First-principles data

Calculations on K2Ga2Se3 in C2/m with r2SCAN+rVV10 shifted to the HSE06 gap yield a calculated absorption threshold measured from the band-gap energy of 0.10 eV, a lowest photon energy with direct absorption coefficient α_dir ≥ 10 μm⁻¹ of 3.19 eV, a direct absorption coefficient at 589 nm of 0.00 per μm and a limiting efficiency of a 0.5-micrometre-thick solar cell based on the direct absorption spectrum of 16.6 %. Calculations on Hf2Te3 in C2/m with r2SCAN+rVV10 yield an interband imaginary permittivity ε″ at 3 eV of 8.5 and an interband imaginary permittivity ε″ at 5 eV of 8.7. With DFT (r2SCAN), we obtain for Zr₃NiO in Cmcm (remark: metallic, and in good metals electrons carry most of the heat) a κ_el at room temperature from the Wiedemann–Franz relation of 11 W m-1 K-1, a bulk/shear modulus ratio of 2.16, a longitudinal speed of sound of 6.02 km/s, a sound velocity v_T (shear mode) of 3.22 km/s, an average sound velocity of 3.60 km/s, a characteristic Debye temperature Θ of 425 K and a κ_min of 1.1 W m-1 K-1. Calculations on conduction electrons in alphaII-VO(PO₄) with HSE06 + spin-orbit coupling yield a Seebeck coefficient at 600 K and a carrier concentration of 1e+18 cm⁻³ of -783 μV/K, a Seebeck coefficient at 600 K and a carrier concentration of 1e+19 cm⁻³ of -585 μV/K, a Seebeck coefficient at 600 K and a carrier concentration of 1e+20 cm⁻³ of -387 μV/K and a Seebeck coefficient at 600 K and a carrier concentration of 1e+21 cm⁻³ of -196 μV/K. Calculations on Ba3ZnIr2O9 in P63/mmc with DFT (r2SCAN) yield an EFG V_zz (Zn) of 0.65 ×10²¹ V/m², an EFG asymmetry parameter η at the Zn site of 0.36, a Zn NQCC (absolute value) of 1.90 MHz and a highest nuclear quadrupole resonance frequency of zinc of 0.557 MHz. Calculations on GdCrIrO₆ in P3̄1c with r2SCAN+U yield a depth of the opposite-spin VBM below the overall VBM of 0.32 eV and an opposite-spin conduction band edge above the CBM of 3.19 eV. Calculations on K2Pb2Ti2O7 in P-3 with r2SCAN shifted to the HSE06 gap yield a refractive index n (λ → ∞) of 1.93, an electronic contribution to the dielectric constant of 3.74, a RI at 589 nm of 1.99, a long-wavelength refractive-index anisotropy of 0.091, a birefringence at 589 nm of 0.107 and an Abbe number of 22. With PET-MAD-S 1.6 (machine-learned potential), we obtain for the (11-20) surface of RbSbTe2 in R3m (8.9 Å film) a surface formation energy of 0.2 J m⁻². In experiments on Cr2GaC (P63/mmc), the bulk modulus is 188 GPa (powder, synchrotron XRD in a diamond anvil cell to 50 GPa). Calculations on Cr₂GaC in R3m with DFT (r2SCAN) yield a bulk modulus B of 144 GPa. With hybrid DFT (HSE06), we obtain for Ra2CeUO6 in Fm-3m a calculated direct gap E_g^dir of 2.72 eV. With DFT (r2SCAN), we obtain for V₆RhGa in Pm3̄ a superconducting energy gap of 1.2 meV, a spread in the pairing gap Δ of 48 %, a London penetration length of 90 nm, a coherence length ξ of 22 nm, a γ (with electron-phonon mass enhancement) of 30 mJ/(K² mol of formula units) and a N(E_F) for both spins of 0.93 per eV per atom. Calculations on Ba5Ga2As6 in Pbam with r2SCAN+rVV10 yield a 5p-projected electron count per Ba site in the occupied bands of 6.0, a Ba 5p-band center vs. E_F (occupied states) of -13.49 eV, a 4s-projected electron count per Ga site in the occupied bands of 1.2, a Ga 4s-band center vs. E_F (occupied states) of -6.73 eV, a 4p-projected electron count per Ga site in the occupied bands of 2.0 and a 4s-projected electron count per As site in the occupied bands of 1.7. With DFT (r2SCAN), we obtain for Y₃Ru₂Ga₉ in Immm an interband imaginary permittivity ε″ at 3 eV of 18 and an interband imaginary permittivity ε″ at 5 eV of 12. Calculations on TaNb₆Ru in I4/mmm with DFT (r2SCAN) yield a resistivity × MFP, worst axis of 13.0 ×10⁻¹⁶ Ω m². With HSE06 + spin-orbit coupling, we obtain for conduction electrons in Cu₂AlBS₄ in I4̄ a Seebeck coefficient at room temperature and a carrier concentration of 1e+18 cm⁻³ of -393 μV/K, a Seebeck coefficient at room temperature and a carrier concentration of 1e+19 cm⁻³ of -204 μV/K, a Seebeck coefficient at room temperature and a carrier concentration of 1e+20 cm⁻³ of -64 μV/K and a Seebeck coefficient at room temperature and a carrier concentration of 1e+21 cm⁻³ of -43 μV/K. With PET-MAD-S 1.6 (machine-learned potential), we obtain for RbAlTe₂ in I4/mcm a cell volume per atom of 35 Å³/atom. Calculations on Pd₂Ni₂GeTi in P4mm with BEEF-vdW yield an enthalpy of formation of -0.4 eV atom⁻¹. With DFT (r2SCAN), we obtain for MnGeO₃ in Pbca a calculated band gap of 1.1 eV. Calculations on RuCuAl6 in Cmmm with DFT-PBEsol yield a frequency of the lowest Γ-point optical mode (negative values denote imaginary frequencies) of 70.05 cm⁻¹, a λ_ep of 0.515 and an electron mean free path λ (300 K) of 7.786 nm. With DFT (r2SCAN), we obtain for Sc₄Pt₃Ge in R3̄m a plasma energy of 4.96 eV, a root-mean-square Fermi velocity of 5.51 ×10⁵ m/s, a ρλ of 11.4 ×10⁻¹⁶ Ω m², a minimum plasma frequency of 4.33 eV, a largest principal plasma frequency of 5.25 eV and a resistivity scaling figure of merit ρλ for the best axis of 10.3 ×10⁻¹⁶ Ω m². With hybrid DFT (HSE06), we obtain for a random substitutional alloy of Ge₀.₉₂₇C₀.₀₇₃ in Fd3̄m a calculated band gap including spin-orbit coupling of 0.10 eV. With DFT (r2SCAN), we obtain for LaPtAu₁₁ in C2/m a calculated band gap including spin-orbit coupling of 0.00 eV. With r2SCAN+rVV10 with HSE06 band edges, we obtain for P4/mmm TaRu(111) on Fdd2 Au2O3(110) (remark: this method failed a lab check: a barrier's change between two metals on one substrate) an electron Schottky barrier of 1.01 eV and a hole Schottky barrier of 1.50 eV. With PBEsol+DMFT, we obtain for MnRe₅Cd₂Ge₄ in Cmmm (remark: not the ground state) a largest long-lived d-shell local moment in the paramagnetic state of 3.118 Bohr magnetons and a largest instantaneous d-shell magnetic moment of 3.344 Bohr magnetons.